Computed values

According to r2SCAN + SOC, positive charge carriers (holes) in trigonal BaCa₂Te₃ in No. 164 has a Seebeck coefficient at 300 K and a carrier concentration of 1e+18 cm⁻³ of 422 μV/K, a Seebeck coefficient at 300 K and a carrier concentration of 1e+19 cm⁻³ of 239 μV/K and a Seebeck coefficient at 300 K and a carrier concentration of 1e+20 cm⁻³ of 100 μV/K. At the r2SCAN + SOC level, holes in LaCuOSe in P4/nmm shows a Seebeck coefficient at 300 K and a carrier concentration of 1e+18 cm⁻³ of 513 μV/K, a Seebeck coefficient at 300 K and a carrier concentration of 1e+19 cm⁻³ of 320 μV/K, a Seebeck coefficient at 300 K and a carrier concentration of 1e+20 cm⁻³ of 162 μV/K and a Seebeck coefficient at 300 K and a carrier concentration of 1e+21 cm⁻³ of 59 μV/K. At the r2SCAN+rVV10 level, (C4H10O2N)Cl·H2O in P1 shows a bulk-to-shear modulus ratio of 1.96, a longitudinal wave velocity of 4.26 km s⁻¹, a transverse sound velocity of 2.35 km s⁻¹, an average sound velocity of 2.61 km s⁻¹, a Debye temperature θ_D of 379 K and a minimum lattice contribution to the thermal conductivity of 1.2 W m-1 K-1. At the DFT-PBEsol level, AgCd2AlS4 in I-42m shows a frequency of the lowest Γ-point optical mode (negative values denote imaginary frequencies) of 41.55 cm⁻¹. At the r2SCAN with HSE06 band edges level, C on O's site in Na2PdP2O7 in C2/c (site 8f at 0.11 0.22 0.01) shows a ZPL position for electron capture by a center of charge +1 of 2.35 eV, a Franck–Condon shift for electron capture at charge +1 of 1.00 eV, an average phonon energy ⟨ħω⟩ for electron trapping at a defect of charge +1 of 74 meV, a Huang–Rhys factor (lower bound) for electron capture in the +1 charge state of 13.6, a classical barrier for nonradiative electron capture in the +1 charge state of 0.45 eV and a free-to-bound emission peak (radiative electron capture, initial q = +1) of 1.35 eV. According to DFT-PBEsol, monoclinic CaPbGa₂O₅ in No. 8 has a calculated band gap of 1.28 eV. According to r2SCAN+U shifted to the HSE06 gap, triclinic ZnCrP₂O₇ in No. 2 has a n (λ = 589 nm, E at 34° to c) of 1.68, a refractive index at 589 nm for light polarized at 39° to b of 1.71 and a n(589 nm) at 37° from the a axis of 1.73. According to DFT-HSE06, a Ti_Nb center in triclinic Li₈Nb₂O₉ in No. 2 (site 2i at 0.14 0.12 0.86) has a trap level E_t − E_v (+/-) of 1.22 eV and a trap depth E_c − E_t (+/-) of 3.72 eV. At the r2SCAN + SOC level, positive charge carriers (holes) in orthorhombic Ag₅PTe₂S₄ in No. 38 (remark: The undoped crystal's own electrons and holes change the coefficient by 10 μV/K or more up to 10²⁰ per cm³ at 300 K, up to 10²¹ at 600 K and up to 10²¹ at 900 K, and the second set's often at heavier doping and lower temperature too. Those values, of which some even have their sign reversed, hang on the overlap, and on giving electrons and holes the same relaxation time. r2SCAN can close a real gap. HSE06 gives these bands a gap of 0.16 eV) shows a Seebeck coefficient at 900 K and a carrier concentration of 1e+18 cm⁻³ of -60 μV/K, a Seebeck coefficient at 900 K and a carrier concentration of 1e+19 cm⁻³ of -58 μV/K, a Seebeck coefficient at 900 K and a carrier concentration of 1e+20 cm⁻³ of -39 μV/K and a Seebeck coefficient at 900 K and a carrier concentration of 1e+21 cm⁻³ of 97 μV/K. According to DFT-PBEsol, a (10-10) film of Pt3GeBi5 (about 11 Å thick (on the ordered crystal's own axes), with Sn for the outermost Bi) has a WF of 4.36 eV. According to Boltzmann equation in r2SCAN, chalcopyrite CdSiAs2 in I-42d has a fraction of the phonon thermal conductivity carried by interband tunneling at 300 K (r2SCAN BTE) of 1.52 %, a lattice thermal conductivity anisotropy ratio κ_max/κ_min at 300 K (BTE, r2SCAN) of 1.12, a 300 K lattice thermal conductivity (LTC) in the lowest-κ direction from r2SCAN Boltzmann transport calculations of 7.13 W m-1 K-1, a mean relative spectral width of the phonon modes at 300 K from Boltzmann transport theory at the r²SCAN level of 0.99 % and an average lattice thermal conductivity at 300 K (r2SCAN) of 7.69 W m-1 K-1. According to DFT-r2SCAN, orthorhombic CaAs₂ in No. 62 (remark: metallic, and in good metals electrons carry most of the heat) has a bulk-to-shear modulus ratio of 1.52, a longitudinal wave velocity of 4.52 km s⁻¹, a transverse sound velocity of 2.68 km s⁻¹, an average sound velocity of 2.96 km s⁻¹, a Debye temperature θ_D of 310 K and a minimum lattice contribution to the thermal conductivity of 0.68 W m-1 K-1. According to r2SCAN with HSE06 band edges, a F_S center in tetragonal DyPS₄ in No. 142 (site 32g at 0.09 0.11 0.0) (remark: 4f levels left out) has a trap level E_t − E_v (+/-) of 1.70 eV and a trap depth E_c − E_t (+/-) of 1.51 eV. According to DFT-r2SCAN, Co3C in Pnma has a bulk elastic modulus of 248 GPa. Experimentally, Co3C (Pnma) has a bulk modulus of 237 GPa (synchrotron XRD in a diamond anvil cell). At the r2SCAN+rVV10 level, monoclinic La₆Bi₃As₂Se in No. 12 shows an average volume per atom of 32.5 A^3/atom. At the DFT-r2SCAN level, orthorhombic TaV₃C in No. 62 shows an electronic DOS at the Fermi energy of 0.55 per eV per atom.